Al4Ir2Mn [#166] was studied in HSE, where its computed band gap equals 0.00 eV. In experiments on NbO6Sr2Y (P21/c), the band gap is 3.9 eV (powder, diffuse reflectance). Within r2SCAN+D4, NbO6Sr2Y [#14] is found to have a computed band gap of 3.86 eV. Within HSE, C5Si3 [#6] is found to have a computed band gap of 2.71 eV. sanbornite (BaO5Si2) was studied in GW (G0W0@r2SCAN), where its computed band gap equals 8.00 eV. MgPb2SnTe4 [#160] was studied in sX-LDA, where its computed band gap equals 0.54 eV. Within HSE, Fe3O6Sc [#206] is found to have a computed band gap of 3.35 eV. Within HSEsol, As4BeGeHgSi [#82] is found to have a computed band gap of 1.11 eV. Within HSE, CsTlIn2I4 [P2/m] (+1% uniaxial strain along [010]) is found to have a computed band gap of 2.64 eV. Within r²SCAN, BiNa2S4Sm [#10] (remark: 4f levels left out) is found to have a computed band gap of 2.36 eV. Within r2SCAN+rVV10, C2N2Se2Sn [#2] is found to have a computed band gap of 2.34 eV. In experiments on Se2W (P63/mmc), the band gap is 1.2 eV (2H, bulk, indirect). Se2W [#194] was studied in HSE06+D3, where its computed band gap equals 1.21 eV. Within HSE, C3H7Br2NO2Pb [#14] is found to have a computed band gap of 3.22 eV. Within r2SCAN0, HgO2Zn [#160] is found to have a computed band gap of 0.85 eV. AgAu3In4O8 [#44] was studied in HSE, where its computed band gap equals 1.03 eV. Within HSE, CeO12Rb2W3 [#166] is found to have a computed band gap of 3.33 eV. Ag2S4SnSr [#23] was studied in HSE, where its computed band gap equals 1.11 eV. Ga3Mg2Ru [#166] was studied in HSE, where its computed band gap equals 0.00 eV. YZr4Ru5 [P4/mmm] was studied in BEEF-vdW, where its computed band gap equals 0.00 eV. AlCo8Ga4Mn3 [#221] was studied in HSE, where its computed band gap equals 0.00 eV. Measurements on GeTe (R3m) find a band gap of 0.6 eV (distorted rock salt). Within r²SCAN, α-GeTe [#160] is found to have a computed band gap of 0.59 eV. The (0 0 1) face of AgMg6Pt5 [#10] (20.5 Å film) was studied in BLYP, where its computed band gap equals 0.00 eV. C5FeO5 [C2/c] (-2% biaxial strain in the (001) plane) was studied in HSE06+D3, where its computed band gap equals 4.91 eV. IrSiTa [#216] (-1.5% biaxial strain in the (001) plane) was studied in r²SCAN, where its computed band gap equals 0.91 eV. Within rSCAN, AgCa2Cl6Li [#146] (+2% biaxial strain in the (0001) plane) is found to have a computed band gap of 4.19 eV.